{"formula": "tetragonal InGa2AlP4", "sg": "P-42m", "xc": "MACE-MPA-0 (machine-learned potential)", "V/N [Å³ per atom]": 22.3}
{"formula": "MnxHf1−xCoGe (x = 0.75)", "sg": "Pnma", "case": "randomly substituted solid solution", "xc": "r²SCAN", "V/N [Å³ per atom]": 13.7}
{"formula": "Ca2Nb3O8", "sg": "C2/m", "xc": "r²SCAN", "V/N [Å³ per atom]": 13.3}
{"formula": "tetragonal NiPt5Fe2", "sg": "I4/mmm", "xc": "r²SCAN", "V/N [Å³ per atom]": 14.2}
{"formula": "Ti2VPd", "sg": "P4/mmm", "xc": "r²SCAN", "V/N [Å³ per atom]": 15.4}
{"formula": "tetragonal Ca3MgAg2", "sg": "P4/mmm", "xc": "r²SCAN", "V/N [Å³ per atom]": 27.1}
{"formula": "hexagonal Ni6Ge2Si", "sg": "P-62m", "case": "under biaxial strain of +2% in the (0001) plane", "xc": "PBEsol", "V/N [Å³ per atom]": 11.3}
{"formula": "fluorite-type PtGa2", "xc": "r²SCAN", "V/N [Å³ per atom]": 17.4, "observed": "volume 17.21 Å³/atom (diffraction)"}
{"formula": "hexagonal Sc3SeS2", "sg": "P63/mmc", "xc": "r²SCAN", "V/N [Å³ per atom]": 18.6}
{"formula": "cubic Hg3In2Te2O12", "sg": "Pn-3", "xc": "r2SCAN+rVV10", "V/N [Å³ per atom]": 13.0}
{"formula": "orthorhombic GePSe", "sg": "Pnna", "xc": "r2SCAN+rVV10", "V/N [Å³ per atom]": 24.4}
{"formula": "tetragonal LaZnPO", "sg": "P4/nmm", "xc": "r²SCAN", "V/N [Å³ per atom]": 18.1}
{"formula": "monoclinic RbCaTaS4", "sg": "P21/m", "xc": "r2SCAN+rVV10", "V/N [Å³ per atom]": 28.1}
{"formula": "orthorhombic NbMoAs2", "sg": "Imm2", "xc": "r²SCAN", "V/N [Å³ per atom]": 16.8}
{"formula": "monoclinic Tl4YCl7", "sg": "C2/m", "xc": "r2SCAN+rVV10", "V/N [Å³ per atom]": 30.2}
{"formula": "tetragonal HfTiO4", "sg": "I41md", "xc": "r²SCAN", "V/N [Å³ per atom]": 11.5}